First-principles data

DFT (r2SCAN) predicts that Mn6NiRh in #123 has a plasma frequency of 3.41 eV, a Fermi velocity v_F (rms) of 3.48 ×10⁵ m/s, a ρ_0 × λ of 16.4 ×10⁻¹⁶ Ω m², an ω_p,min of 3.18 eV, a largest principal plasma frequency of 3.84 eV and a ρ × λ (best axis) of 14.0 ×10⁻¹⁶ Ω m². r²SCAN+rVV10 with HSE06 band edges predicts that N at the O position (NO) in o'-P2O5 in #62 (4c (0.23, 0.25, 0.01)) (remark: further charges may be stable) has a zero-phonon line (ZPL) for electron capture at q = 0 of 5.13 eV, a Franck-Condon shift d_FC for capture of an electron by a center of charge 0 of 1.22 eV, an average phonon energy ⟨ħω⟩ for electron trapping at a defect of charge 0 of 99 meV, a lower limit of the Huang-Rhys parameter for electron capture at q = 0 of 12.3, a classical barrier for electron capture by multiphonon emission at a center of charge 0 of 3.12 eV and a PL peak position for radiative electron capture by the 0 charge state of 3.91 eV. hybrid DFT (HSE06) predicts that VNbCSn in #187 has a heat of formation of -0.47 eV atom⁻¹. DFT-LDA predicts that Cs3RbRhO4 in Cm (+3.6% shear strain between [010] and [100]) has a theoretical bandgap of 0.25 eV. r²SCAN+rVV10 predicts that RhGe in #216 (remark: doubtful: it includes the strain energy of another functional's geometry) has a heat of formation of 0.01 eV atom⁻¹. Experimentally, RhGe (Pnma) has a formation enthalpy of -113.8 kJ/mol (direct synthesis calorimetry). DFT-LDA gives B19 MoPt (biaxial ε_∥ = -2.4%, (010) plane) (remark: without LO-TO splitting) a maximum zone-center phonon frequency (no LO-TO splitting) of 255 cm^-1. DFT (r2SCAN) gives HfGa in #63 an occupation n_5d per Hf atom of 3.0, a hafnium 5d band centre (filled states only, Fermi level at zero) of -1.88 eV, an occupation n_4s per Ga atom of 1.0, a gallium 4s band centre (filled states only, Fermi level at zero) of -6.96 eV, an occupation n_4p per Ga atom of 2.4 and a gallium 4p band centre (filled states only, Fermi level at zero) of -2.82 eV. hybrid DFT (HSE06) gives Mn3CuN in #115 (fixed Mn3GaN cell) a magnetization M of 0.00 μB/atom. DFT (r2SCAN) gives MgCu2Au2 in #12 an ε″ (interband, 0.5 eV) of 44, an ε″ (interband, 0.75 eV) of 30, an ε″ (interband, 1 eV) of 28, an ε″ (interband, 1.25 eV) of 17, an ε″ (interband, 1.5 eV) of 10 and an ε″ (interband, 2 eV) of 4.7. DFT (r2SCAN) predicts that ZnCo2Se4 in #227 has an asymmetry parameter of the electric field gradient at Se of 0.00. DFT (PBEsol) predicts that CaRhAl in P-62m (remark: without LO-TO splitting) has a maximum zone-center phonon frequency (no LO-TO splitting) of 330 cm^-1. SG4 predicts that NiCuZnAl in #35 has a volume of 12.1 Å3/atom. DFT (r2SCAN) gives La6Ag2N in #14 a nearest-neighbour bond length d(La–N) of 2.54 angstrom and a nearest-neighbour bond length d(La–Ag) of 3.10 angstrom. r²SCAN+U+rVV10 gives Mg2CoBr6 in #162 a mean local plus induced spin moment per Co atom of 3 μB. DFT (r2SCAN) predicts that Ta5Cr4Al in #123 has an electronic density of states N(E_F) with SO coupling of 0.54 per eV per atom and a cohesive energy E_c including the spin-orbit interaction of 5.49 eV atom⁻¹. DFT (r2SCAN) predicts that ScTi2InN in P4/mmm has a nearest-neighbour bond length d(Ti–N) of 2.09 angstrom, a nearest-neighbour bond length d(Sc–N) of 2.24 angstrom and a nearest-neighbour bond length d(Sc–In) of 2.96 angstrom. r²SCAN with HSE06 band edges gives C on Sb's site in orthorhombic ZnSb in Pbca (in the growth that favours it most) a defect formation energy ΔH_D,q (q = 0, E_F = E_V) of 3.23 eV and a defect formation energy ΔH_D,q (q = -1, E_F = E_V) of 3.23 eV. r²SCAN+rVV10 predicts that P41212 TeO2(100) on R-3c ScBO3(10-14) has a work of interfacial separation of 0.706 J/m^2, a minimum atom–atom distance between film and substrate of 2.13 angstrom and an interface dipole potential step ΔV of -0.803 eV. rigid-ion Morse (force field) gives Sr2Zr3O8 in C2/m a G_Hill of 39.69 GPa, a polycrystalline Young's modulus (Hill) of 105.1 GPa, a Hill-averaged Poisson ratio of 0.324, a polycrystalline longitudinal sound velocity of 5.733 km/s, a transverse elastic wave velocity in the polycrystal of 2.926 km/s and a Debye temperature from elastic wave velocities of 388.2 K. DFT (r2SCAN) gives Ca8Pd3Pt2 in #65 a real part of the dielectric constant at a wavelength of 633 nm of -9.2 and an imaginary dielectric function ε_2(633 nm) of 13. DFT (PBEsol) predicts that ZnV2O4 in #160 (moments aligned ferromagnetically) has a magnetization M of 0.57 μB/atom. r²SCAN+rVV10 predicts that ZnMn2O8 in P-3 has an average Zn Bader charge of 1.52 e, an average Mn Bader charge of 2.10 e and an average O Bader charge of -0.72 e. r²SCAN+rVV10 predicts that Ta2IrS6 in #12 has an ε″ (interband, 0.5 eV) of 11, an ε″ (interband, 0.75 eV) of 8.1, an ε″ (interband, 1 eV) of 3.4, an ε″ (interband, 1.25 eV) of 5.7, an ε″ (interband, 1.5 eV) of 5.7 and an ε″ (interband, 2 eV) of 5.7. hybrid DFT (HSE06) gives the Y-Y pair (YZr–YZr) in monoclinic ZrO2 in #14 (remark: shallow levels aren't counted) a lowest stable net charge of -2 e. DFT (r2SCAN) gives Y4Pt5Zn in #12 an EFG tensor eigenvalue V_zz for Zn of 7.66 ×10²¹ V/m², an asymmetry parameter of the electric field gradient at Zn of 0.13, a magnitude of e²qQ/h at the Zn site of 22.6 MHz and a highest NQR transition frequency for Zn of 6.76 MHz. DFT (r2SCAN) predicts that VFeRu in #164 has a (ρλ)_max (worst transport axis) of 13.1 ×10⁻¹⁶ Ω m² and a spin polarisation of the current of 24 %. hybrid DFT (HSE06) gives Ni2CoNpO8 in #65 a theoretical bandgap of 0.80 eV. DFT (r2SCAN) predicts that SrZrO3 in #74 has an α_e of 2.55, an electron polaron binding energy of 190 meV, a polaron mass for electrons of 1.2 m₀ and a ⟨ħω_LO⟩ of 72 meV. r²SCAN+rVV10 gives C20H8Cl2N4O4 in #14 an EFG tensor eigenvalue V_zz for Cl of 34.1 ×10²¹ V/m², an asymmetry parameter of the electric field gradient at Cl of 0.21, a magnitude of e²qQ/h at the Cl site of 67.4 MHz and a highest NQR transition frequency for Cl of 34.0 MHz. r²SCAN+U gives Fe2ScOsO8 in #65 a DOS effective mass m_d* of the conduction band of 1.2 m₀, an effective density of states at the conduction band edge at 300 K of 3.3e+19 cm⁻³, a gap to the next-higher conduction band in the same spin channel of 0.24 eV, a hole eff. mass of 2.1 m₀, a hole density-of-states effective mass of 3.0 m₀ and an effective density of states in the valence band at 300 K of 1.3e+20 cm⁻³. hybrid DFT (HSE06) gives SrCaPd2O6 in Amm2 (remark: doubtful: it includes the strain energy of another functional's geometry) a formation energy referenced to the Cmcm phases of CaPdO3 and SrPdO3 of 6.833 meV atom⁻¹. r²SCAN+rVV10 gives CsSrHoCl6 in #149 a mean Bader atomic volume of cesium of 39.9 Å^3, a mean Bader atomic volume of strontium of 19.0 Å^3, a mean Bader atomic volume of holmium of 14.7 Å^3 and a mean Bader atomic volume of chlorine of 37.1 Å^3.